Computed values

NiGeO$_3$ (R$\bar{3}$) by rigid-ion Morse (force field) => softest optical mode frequency at q = 0 (negative if unstable) 169.2 1/cm
NaFeF4 (P21/c) by r2SCAN+U => antiferromagnetic-to-paramagnetic transition temperature 110 K, magnetic transition temperature from mean-field theory (MFT) 272 K, Θ$_{CW}$ -280 K, energy width of the spin-wave spectrum 28 meV, maximum spin wave speed c$_{max}$ 12 km s⁻¹ [observed: Néel temperature = 111.5 K (powder, Mössbauer spectroscopy), Curie-Weiss temperature = -325 K (powder, fit above 450 K, magnetic susceptibility)]
Sn$_2$Cs$_2$Sb$_2$Te (C2/m) by r2SCAN+rVV10 => average Cs Bader charge 0.76 e, average Sn Bader charge 0.34 e, average Sb Bader charge -0.68 e, average Te Bader charge -0.83 e
C9H16Cl2NO8Pr (P-1) by r2SCAN+rVV10 => V$_{zz}$(N) -2.04 ×10²¹ V/m², asymmetry parameter of the electric field gradient at N 0.21, magnitude of e²qQ/h at the N site 1.01 MHz, frequency of the uppermost N NQR line 0.810 MHz
NiTiO3 (R3) by r2SCAN => enthalpy of formation -2.5 eV/atom [observed: NiTiO3 (R-3): formation enthalpy = -1202 kJ/mol (298 K, Kubaschewski's thermochemical tables)]
ZnRhFeNb (F$\bar{4}$3m) by r2SCAN => Θ$_{CW}$ -1150 K
W15MoRh48 (Fmm2) by r2SCAN => shear modulus 146 GPa, elastic modulus (E) 380 GPa
ordered Mg$_{0.75}$Zn$_{0.25}$O (P$\bar{4}$3m), point defect O$_{i}$, at the chemical potential limit most favorable to the defect by r2SCAN with HSE06 band edges (remark: further charges may be stable) => formation energy E$_f$ of the defect with charge +1 for a Fermi level at the top of the valence band 1.74 eV, formation energy E$_f$ of the defect with charge 0 for a Fermi level at the top of the valence band 2.55 eV, formation energy E$_f$ of the defect with charge -1 for a Fermi level at the top of the valence band 6.33 eV, formation energy E$_f$ of the defect with charge -2 for a Fermi level at the top of the valence band 10.11 eV
GaPdNd (Pnma) by r2SCAN => superconducting transition temperature for μ* = 0.10 without 4f moments 2.8 K, superconducting transition temperature for μ* = 0.16 without 4f moments 1.3 K
Fe$_2$Cs$_6$O$_5$ (C2/m) by r2SCAN+U+rVV10 => B$_0$ 34 GPa
Fm-3m RbCl(100) on I-42d CuInS2(110), fit 2 by r2SCAN+rVV10 => interface separation energy 0.287 J m-2, shortest interfacial contact distance 2.60 Å, interface dipole Δ -1.59 eV
Ba2Mn3O8 (C2/m) by HSE06 => calculated band gap 3.1 eV
F-43m CdSe(110) on Ia-3 Dy2O3(110) by r2SCAN+rVV10 => interface separation energy 0.681 J m-2, shortest interfacial contact distance 2.20 Å, interface dipole Δ 1.42 eV
BaCuScTe2Se (Cmcm) by r2SCAN+rVV10 => u$_{rms}$(Se) along a at 298 K 0.092 Å, Se rms displacement from equilibrium along b, ⟨u_b²⟩^(1/2), at 298 K 0.100 Å, Se c-axis RMS displacement at 298 K 0.090 Å
PtRhNiSc (Pmmm) by r2SCAN => nearest-neighbour Ni–Pt distance 2.69 Å, nearest-neighbour Sc–Rh distance 2.69 Å
arsenopyrite-type RhSb$_2$ by r2SCAN => enthalpy of formation -0.5 eV/atom
PbSbNO2 (Ima2) by MACE-MPA-0+D3(BJ) (machine-learned potential) => cell volume per atom 14 Å³ per atom
Cd$_4$Mo (Im$\bar{3}$m), cell parameters taken from MoIn$_4$ by WC => softest optical mode frequency at q = 0 (negative if unstable) -44.44 1/cm
Cu$_4$S$_3$(10$\bar{1}$1) (P6$_3$/m) by PBEsol => E$_{surf}$ 0.4 J m-2
In2Ta2NbSe6 (R32) by r2SCAN => bare conduction-electron plasma energy E$_p$ 1.97 eV, unscreened plasma energy (minimum over polarisation directions) 0.54 eV, lowest plasmon energy 0.67 eV, transparency bandwidth above the plasmon resonance 0.43 eV, solar absorptance α$_s$ (opaque) 64 %, daylight transmission at 10 nm thickness 43 %
Al$_4$Pt$_3$Co (R3), pressure: 3 GPa by PET-OMat-S (machine-learned potential) => cell volume per atom 14 Å³ per atom
IrPbBr$_6$ (C2/m) by r2SCAN+rVV10 => Pb 6s PDOS at E$_F$ (states/eV/Pb atom) 0.27, Pb 6p PDOS at E$_F$ (states/eV/Pb atom) 0.028, Ir 5d PDOS at E$_F$ (states/eV/Ir atom) 1.39, Br 4p PDOS at E$_F$ (states/eV/Br atom) 0.40
PbScO2F (P4mm) by r2SCAN => average Pb Bader charge 1.36 e, average Sc Bader charge 2.13 e, average O Bader charge -1.33 e, average F Bader charge -0.83 e
Eu$_2$RbF$_8$ (C2/m) by r2SCAN => fluorine 2p occupation number per atom 5.5, barycentre of the filled part of the F 2p band referenced to the Fermi energy -1.71 eV
Sc$_3$CaSe$_4$ (Cmmm) by r2SCAN => daylight transmission at 10 nm thickness 87 %, width of the hyperbolic frequency range 0.00 eV, mean imaginary dielectric constant ε₂ due to interband transitions at wavelengths of 800 to 2500 nm 6.5
Os$_3$NiY$_2$(0001) (P6$_3$/mmc), spin-restricted by r2SCAN => E$_{surf}$ 1.8 J m-2
C10H8F2O2 (P-1) by r2SCAN+rVV10 shifted to the HSE06 gap => direct absorption onset at α = 1 μm⁻¹ 6.15 eV, calculated absorption onset relative to the band gap 0.03 eV, direct absorption onset at α = 10 μm⁻¹ 6.70 eV, α at 589 nm (direct transitions only) 0.00 per μm, limiting efficiency of a 0.5-micrometre-thick solar cell based on the direct absorption spectrum 0.0 %
Sc3Ru3GaGe2 (P-62m) by r2SCAN => B$_0$ 158 GPa
Zn2TaN3 (Cmc21), N on Zn's site by r2SCAN with HSE06 band edges => E(3+/+) - E$_{VBM}$ 0.81 eV, E$_{CBM}$ - E(3+/+) 2.69 eV, E(+/-) - E$_{VBM}$ 1.71 eV, E$_{CBM}$ - E(+/-) 1.78 eV, E(-/2-) - E$_{VBM}$ 2.48 eV, E$_{CBM}$ - E(-/2-) 1.02 eV
MoAu$_2$O$_4$ (C222) by r2SCAN+rVV10 => magnetic moment 0.0 μB per atom
Cu$_5$Pd$_5$B$_2$ (F$\bar{4}$3m) by r2SCAN => highest phonon frequency ω$_{max}$ 568 1/cm, average phonon frequency ⟨ω⟩ 194 1/cm, Debye temperature from the mean phonon frequency 372 K, widest phononic band gap 69 1/cm, zero-point vibrational energy 36.1 meV atom⁻¹, gravimetric heat capacity at constant volume (298 K) 0.314 kJ/(kg K)
CaAu2InGa (P4/nmm) by r2SCAN => bare conduction-electron plasma energy E$_p$ 5.43 eV, unscreened plasma energy (minimum over polarisation directions) 2.95 eV, lowest plasmon energy 10.51 eV, plasmonic figure of merit −ε′/ε″ at 633 nm 1.0, solar absorptance α$_s$ (opaque) 27 %, daylight transmission at 10 nm thickness 33 %